* Bi₂KSr (C2/m, monoclinic): r²SCAN compression modulus 17 GPa
* Ga₅In₂P₇ (R3m, rhombohedral): PET-OMAD-S (machine-learned potential) lowest zone-center optical phonon frequency (negative if imaginary) 34.19 cm^-1, lattice thermal conductivity (κ_xx + κ_yy + κ_zz)/3 at 300 K 31.27 W/m·K, in-plane (⊥ c) lattice thermal conductivity at 300 K 36.47 W/m·K, lattice thermal conductivity parallel to c (300 K) 20.86 W/m·K, κ_l,avg (300 K, no isotope scattering) 32.49 W/m·K
* MoNb₂V(110) slab (F4̄3m, cubic), 8.9-Å-thick slab: HSE (remark: doubtful: it includes the strain energy of another functional's geometry) surface energy σ 2.47 J/m^2
* PdAu7 (Fm-3m): r²SCAN CIE L* 82, CIELAB a* 3, CIE b* 5, C* value in CIELAB color space 6
* La2Ir3CuP4 (P-4m2): r²SCAN shear elastic modulus 68.5 GPa, Young's modulus 180 GPa, Poisson's ratio 0.32, crystallographic density D_x 10.1 g/cm^3, bulk modulus −V(∂P/∂V) 162 GPa, universal anisotropy factor A_U 0.12
* Co₃VZn₂ (Cmmm, orthorhombic): r²SCAN largest local spin moment inside an integration sphere 1.22 Bohr magnetons
* Pb4Sn4Se2Te3S3 (Pm): PET-OMAD-S (machine-learned potential) ΔE_f -0.39 eV per atom
* YPd2Ga2 (I4/mmm): r²SCAN nearest-neighbour Ga–Ga distance 2.49 Å, shortest Pd–Ga distance 2.50 Å, shortest Y–Ga distance 3.20 Å
* Be₂STe₃Zn₂ (Pmm2, orthorhombic): HISS compression modulus 63 GPa
* As₂Ba₃S₈ (P3̄m1, trigonal): GGA-PBEsol Hill-averaged shear modulus G_H 17.63 GPa, aggregate Young's modulus Y (VRH) 45.64 GPa, elastic stiffness constant C11 57.84 GPa, elastic stiffness constant C12 31.01 GPa, elastic stiffness constant C13 14.29 GPa
* NiPS₃ (C2/m, monoclinic): r2SCAN+rVV10 (remark: without LO-TO splitting) highest phonon wavenumber at q = 0 (without LO–TO splitting) 574 cm^-1 [experiment: highest zone-centre phonon = 588.4 cm⁻¹ (monoclinic layered, single crystal, 300 K, Raman)]
* Bi₅GaGeO₂₁Si₅ (P1, triclinic): B3LYP computed E_g^dir 4.31 eV, crystallographic density D_x 6.14 g/cm^3
* PuP2O6F2 (C2/m): r2SCAN+rVV10 energy above the convex hull 0.0 meV/atom, cohesive energy 5.57 eV per atom, crystallographic density D_x 4.75 g/cm^3, energy of formation including the spin-orbit interaction -2.885 eV per atom
* F₅Mn₃O (P1̄, triclinic): r2SCAN+U shortest Mn–O distance 1.92 Å, shortest Mn–F distance 2.00 Å
* Ni3VO5 (Pbcm): r2SCAN+U largest atomic magnetic moment 1.68 Bohr magnetons, μ_0M 0.00 T, energetic preference for ferromagnetism over the lowest-lying alternative ordering -66 meV per magnetic atom
* InGeS (P-3m1): r2SCAN+rVV10 crystallographic density D_x 4.81 g/cm^3, energy relative to competing phases 21 meV/atom, cohesive energy 3.72 eV per atom
* NRhSr (P4₂/mmc, tetragonal): r²SCAN bulk resistivity times mean free path along the axis where the product is largest 82.4 ×10⁻¹⁶ Ω m²
* Ga₈La₃(114) slab (Immm, orthorhombic): r²SCAN work function Φ 3.77 eV
* Ga₂SeSi (Pna2₁, orthorhombic): r²SCAN ΔE_f -0.30 eV per atom
* MoTe₆V₂ (C2/m, monoclinic): r2SCAN+rVV10 bulk resistivity times mean free path along the axis where the product is largest 137 ×10⁻¹⁶ Ω m²
* jadarite B₃HLiNaO₈Si: RPBE ΔE_f -2.21 eV per atom
* MoO₆SeSr (P1̄, triclinic): r²SCAN ΔE_f -2.10 eV per atom
* AlBaOSr₂ (P4/mmm, tetragonal): SevenNet-0 (machine-learned potential) Hill-averaged shear modulus G_H 19.03 GPa, aggregate Young's modulus Y (VRH) 48.71 GPa, elastic stiffness constant C11 58.23 GPa, elastic stiffness constant C12 29.88 GPa, elastic stiffness constant C13 23.53 GPa, elastic stiffness constant C33 61.76 GPa
* As₂Ga₂K₂O (C2/m, monoclinic): HSE computed E_g 1.70 eV
* Fe6Rh5Pt (P2/m): r²SCAN bare plasma frequency ω_pl 5.17 eV, RMS Fermi velocity 4.44 ×10⁵ m/s, product of electrical resistivity ρ and carrier mean free path λ 11.6 ×10⁻¹⁶ Ω m², lowest free-carrier plasma energy 5.06 eV, maximum plasma energy ħω_p 5.23 eV, resistivity scaling figure of merit ρλ for the best axis 10.4 ×10⁻¹⁶ Ω m²
* Mn₃Nb₆O₁₁ (P3̄m1, trigonal): HSE computed E_g^dir 1.67 eV, computed fundamental gap including spin–orbit effects 1.27 eV
* Se₈Sn₂Zr₃ (C2/m, monoclinic): HSE computed E_g 0.90 eV
* CoS₆Ta₃ (P6₃22, hexagonal): r²SCAN ΔE_f -1.16 eV per atom
* As₂CaY₂(100) slab (P4/mbm, tetragonal), 11.6-Å-thick slab: r²SCAN ⟨d_NN⟩ 2.855 Å, distance between the top and bottom atomic planes of the slab 10.07 Å, minimum distance between any two atoms 2.798 Å
* Ga₄Rh₂ScY (Amm2, orthorhombic): r²SCAN mean atomic volume 17.3 Å^3/atom
* AlFeNb (Amm2, orthorhombic): r²SCAN average atomic basin volume of niobium from Bader analysis 16.3 Å³, average atomic basin volume of iron from Bader analysis 17.4 Å³, average atomic basin volume of aluminum from Bader analysis 9.9 Å³
* FeMnSe₂ (P4̄m2, tetragonal): HSE computed E_g^dir 1.95 eV